First-principles data

| crystal | symmetry | case | theory | remark | result | observed |
|---|---|---|---|---|---|---|
| AgPd(SeO4)2 | P-1 | - | DFT (r2SCAN) | - | ρ 5.04 g/cm3; cohesive energy (E$_{coh}$) 3.42 eV atom⁻¹ | - |
| InI3 | R-3 | - | r²SCAN+rVV10 | - | main component V$_{zz}$ of the iodine EFG tensor -43.01 10²¹ V/m²; iodine quadrupole asymmetry parameter 0.30; highest ¹²⁷I nuclear quadrupole resonance (NQR) frequency 211.1 MHz | - |
| Hf2Pd | I4/mmm | +1% biaxial strain in the (001) plane, other dimensions held | SevenNet-0 (machine-learned potential) | - | lowest optical phonon frequency at Γ (imaginary shown as negative) 71.79 cm-1 | - |
| ZnBrCl | Cmc2$_1$ | - | HSE06+D3 | - | magnetic moment per atom 0.00 μ_B/atom | - |
| bismuth indium aluminum selenide (Bi$_2$InAlSe$_6$) | Pm | - | optB86b-vdW | - | mean atomic volume 26.3 Å3/atom | - |
| lutetium sulfide (Lu$_2$S) | P$\bar{3}$m1 | - | DFT (r2SCAN) | - | mean atomic volume 23.5 Å3/atom | - |
| NaN$_3$ (sodium azide) | P6$_3$/mmc | temperature: 600 | self-consistent phonons (a learned potential corrected by PBEsol, on DFT's structure as the potential relaxed it when warm) | - | lowest static phonon frequency in the supercell at 600 K from SCPH with a PBEsol-corrected machine-learning potential -12 cm-1; lowest static phonon frequency among modes that double the unit cell at 600 K from SCPH using a potential corrected to PBEsol -12 cm-1; static frequency of the lowest zone-centre optic mode at 600 K from SCPH using a potential corrected to PBEsol 25 cm-1; anharmonicity measure σ at 600 K (SCPH, PBEsol-corrected potential) 0.37; V$_{atom}$ (600 K, SCPH, PBEsol-corrected machine-learned force field) 15.64 Å3/atom; vibrational free energy at 600 K (SCPH, PBEsol-corrected ML potential) -36.1 meV per atom | - |
| Eu$_3$Lu$_3$O$_2$N$_4$ | P4/mmm | - | DFT (r2SCAN) | - | ρ 10.10 g/cm3; cohesive energy (E$_{coh}$) 5.90 eV atom⁻¹; total density of states (TDOS) at E$_F$ 0.68 per eV per atom | - |
| BeZnSeTe | P3m1 | - | HSE06+D3(BJ) | - | theoretical band-gap energy 2.42 eV | - |
| zinc iron ruthenium oxide (ZnFe$_2$RuO$_6$) | R3 | - | DFT (r2SCAN) | - | ΔH$_f$ -1.46 eV atom⁻¹ | - |
| GeO2 | P63/mmc | - | DFT-PBEsol | doubtful | mean atomic volume 21.5 Å3/atom | GeO2 (P42/mnm): volume 9.22 Å³/atom (diffraction) |
| cadmium manganese sulfide (CdMnS$_2$) | P$\bar{3}$m1 | - | DFT-PBE | not the ground state | ΔH$_f$ -0.47 eV atom⁻¹ | - |
| RhVO4 | I41md | - | DFT (r2SCAN) | - | ΔH$_f$ -1.83 eV atom⁻¹ | - |
| half-Heusler ZrIrAs | F-43m | - | PET-OMAD | - | (∂P/∂T)_V at room temperature (MLIP) 3.78 MPa/K | - |
| CsGaI$_4$ (cesium tetraiodogallate) | P4/n | - | r²SCAN+rVV10 | - | ρ 4.62 g/cm3; E$_{compound}$ − E$_{competing}$ phases 15 meV per atom; cohesive energy (E$_{coh}$) 2.63 eV atom⁻¹ | - |
| magnesium chromium oxide (MgCrO$_2$) | C2/m | double counting: following, kelvin: 600 | PBEsol+DMFT at 600 K | - | relative DMFT spectral weight of the magnetic ions at the poorer gap edge (taken as 0 for no gap or a gap set by a wide band) 76 %; mean persistent Cr moment (DMFT) 3.8 μ_B | - |